DFT results

- tetragonal Zn$_{5}$S$_{2}$Se$_{3}$ [I-4m2]: DFT-HSE06 calculated minimum vertical band gap 2.721 eV; vs measured: ZnS0.4Se0.6 (alloy, F-43m): band gap 2.83 eV (film, optical transmittance)
- Ca$_{2}$ZnN$_{2}$(001) [I4/mmm]/ZrO$_{2}$(001) [P4$_{2}$/nmc] heterointerface: r²SCAN+rVV10 with HSE06 band edges VBO (film relative to the substrate) 4.80 eV, CBO (film relative to the substrate) 0.71 eV
- tetragonal Cs$_{4}$ReO$_{5}$ [I4]: r²SCAN+rVV10 ΔH$_{f}$ -1.80 eV atom⁻¹
- trigonal TlCaLaBr$_{6}$ [P-31c]: r²SCAN+rVV10 shifted to the HSE06 gap long-wavelength refractive index 1.82, ion-clamped dielectric constant 3.33, 589 nm refractive index 1.87, long-wavelength birefringence 0.021, 589 nm birefringence 0.022, reciprocal dispersive power 28
- rhombohedral CaSnO$_{3}$ [R-3], O interstitial, at the defect's most favorable μ limit: r²SCAN with HSE06 band edges (remark: further charges may be stable) ΔH$_{f}$ (E$_{F}$ = E$_{VBM}$ + E$_{g}$/2) 2.54 eV
- CoF2 [Pa-3]: r²SCAN+U avg. spin mag. moment per Co (own + induced) 3 Bohr magnetons
- 2H-BaMnO$_{3}$ [P6$_{3}$/mmc]: GW (G0W0@r²SCAN) calculated band gap 3.94 eV
- F-43m Li2AgSb(110) on R-3m CuRhO2(10-14): r²SCAN+rVV10 d$_{min}$ (film–substrate) 1.85 angstrom
- tetragonal ScIn$_{2}$Ga [P4/mmm]: DFT-r2SCAN ΔH$_{f}$ -0.40 eV atom⁻¹
- orthorhombic Ba$_{4}$Te$_{3}$Se [Cmmm], free holes: HSE06 with spin–orbit coupling thermopower S with 1e+18 carriers/cm³ at 300 K 476 μV K⁻¹, thermopower S with 1e+19 carriers/cm³ at 300 K 285 μV K⁻¹, thermopower S with 1e+20 carriers/cm³ at 300 K 122 μV K⁻¹, thermopower S with 1e+21 carriers/cm³ at 300 K 40 μV K⁻¹
- YGe(001) [Cmcm]/CaHBr(001) [P4/nmm] stack: r²SCAN+rVV10 (remark: this method failed a lab check: work of separation) work of interfacial separation 0.28 J/m2
- La6AsTe5 [C2/m]: r²SCAN+rVV10 C$_{11}$ 99.4 GPa, C$_{12}$ 33.4 GPa, C$_{13}$ 50.3 GPa, C$_{22}$ 98.9 GPa, C$_{23}$ 50.0 GPa, C$_{33}$ 81.3 GPa
- tetragonal Mg$_{2}$SeS [I-42d]: DFT-r2SCAN band gap pressure coefficient 91.5 meV/GPa, calculated band gap volume deformation potential -5.00 eV, calculated derivative of the smallest direct gap with respect to ln V -5.00 eV, bulk modulus 54.6 GPa
- MgZnSe2 [I-42d]: r²SCAN+rVV10 shear modulus μ 21.9 GPa, modulus of elasticity 58.4 GPa, Poisson's ratio 0.33, density 4.25 g/cm^3, bulk modulus 58.5 GPa, universal anisotropy index A^U 1.0
- trigonal Mg$_{2}$Y$_{3}$In [P-3m1]: PET-OMat-S (machine-learned potential) (remark: without LO-TO splitting) ω$_{max}$(Γ) 221 1/cm
- monoclinic La$_{5}$Ir$_{2}$O$_{12}$ [C2/m]: DFT-r2SCAN CBM effective mass 41.00 m0
- monoclinic CuGaTeSe [Cc]: r²SCAN+rVV10 shifted to the HSE06 gap calculated excess of the optical onset over the energy gap 0.11 eV, photon energy at which the direct absorption coefficient reaches 10 μm⁻¹ 2.32 eV, direct contribution to the absorption coefficient at 589 nm 6.2 per μm, ideal solar cell efficiency η (thickness L = 0.5 μm, direct absorption) 30.0 %
- monoclinic Ba$_{3}$Sn$_{2}$Ge$_{4}$ [C2/m]: DFT-r2SCAN Ba 5p orbital occupancy per atom 5.9, barycentre of the filled part of the Ba 5p band referenced to the Fermi energy -14.16 eV, Sn 5s orbital occupancy per atom 1.5, barycentre of the filled part of the Sn 5s band referenced to the Fermi energy -7.50 eV, Sn 5p orbital occupancy per atom 3.0, barycentre of the filled part of the Sn 5p band referenced to the Fermi energy -2.74 eV
- triclinic NH$_{4}$CuWSe$_{4}$ [P1]: r²SCAN+rVV10 absolute value of eQV_zz/h at the copper nucleus 7.01 MHz, highest NQR transition frequency for Cu 3.57 MHz, electric field gradient (EFG) V$_{zz}$ at tungsten nuclei -8.55 ×10²¹ V/m², η of the EFG at W 0.11
- Mg2BN2Br [C2/c]: DFT-r2SCAN per-axis rms displacement of Mg atoms from equilibrium at 298 K 0.103 angstrom, per-axis rms displacement of B atoms from equilibrium at 298 K 0.088 angstrom, per-axis rms displacement of N atoms from equilibrium at 298 K 0.088 angstrom, per-axis rms displacement of Br atoms from equilibrium at 298 K 0.120 angstrom
- orthorhombic VIr$_{2}$ [Cmcm]: DFT-PBEsol V/N 13.6 A^3/atom
- orthorhombic Cd$_{4}$TeSe$_{3}$ [Pmm2], F-for-Te substitution: DFT-HSE06 trap level E$_{t}$ − E$_{v}$ (+1/0) 1.27 eV, trap depth E$_{c}$ − E$_{t}$ (+1/0) 0.01 eV
- Zr2WV3 [R-3m]: DFT-PBEsol lowest q = 0 optical phonon frequency ν$_{opt}$ (minus sign if imaginary) 139.1 1/cm, ab-plane electron-phonon resistivity at 300 K 61.80 uOhm cm, ρ$_{c}$ (phonon-limited, 300 K) 48.06 uOhm cm, electron-phonon coupling constant λ 0.760, conduction-electron mean free path at 300 K 1.655 nm
- Ac(CN2)Br [P21/m]: DFT-HSE06 calculated band gap 4.94 eV